Researchers measured Pb2Br2CO3 (phosgenite type, P4/mbm, Z = 4) and found that its unit cell volume is 633.3 Å³.
Researchers measured MoSe2 (hexagonal, P63/mmc, Z = 2, 298 K) and found that its unit cell volume is 120.9 Å³.
When La3Sn7 (Cmmm, Z = 2, polycrystal, powder X-ray diffraction) is measured, the unit cell volume is 563.2 Å³.
When GdCu2Ge2 (I4/mmm, 10 atoms per cell, single crystal, single-crystal X-ray diffraction) is measured, the unit cell volume is 168.6 Å³.
Researchers measured Ba2Mn2Se2OF2 (I4/mmm, 18 atoms per cell, powder, 295 K, X-ray Rietveld refinement) and found that its unit cell volume is 358.2 Å³.
Researchers measured PrAs (NaCl type, Fm-3m, 8 atoms per cell, 298 K) and found that its unit cell volume is 217.1 Å³.
Researchers measured Ni (Fm-3m, 4 atoms per cell, diffraction) and found that its unit cell volume is 43.76 Å³.
Researchers measured TaAlRu2 (Fm-3m, 16 atoms per cell, powder X-ray diffraction) and found that its unit cell volume is 230.3 Å³.
When CoKP3O9 (benitoite type, P-6c2, 28 atoms per cell) is measured, the unit cell volume is 373.7 Å³.
When AlN (zincblende, F-43m, 8 atoms per cell) is measured, the unit cell volume is 83.63 Å³.
When SmIr2Ge2 (P4/nmm, Z = 2) is measured, the unit cell volume is 178.1 Å³.
When Fe2O3 (hematite (corundum type), R-3c, hexagonal axes, Z = 6, synchrotron powder XRD refinement) is measured, the unit cell volume is 300.5 Å³.
Researchers measured Mn5Si3 (P63/mcm, Z = 2, diffraction) and found that its unit cell volume is 199.1 Å³.
When AgInSe2 (chalcopyrite, I-42d, Z = 4, 298 K) is measured, the unit cell volume is 434.3 Å³.
Researchers measured MnO (Fm-3m, Z = 4, diffraction) and found that its unit cell volume is 87.53 Å³.
When Nb2CuO6 (P21/c, Z = 4, diffraction) is measured, the unit cell volume is 408.6 Å³.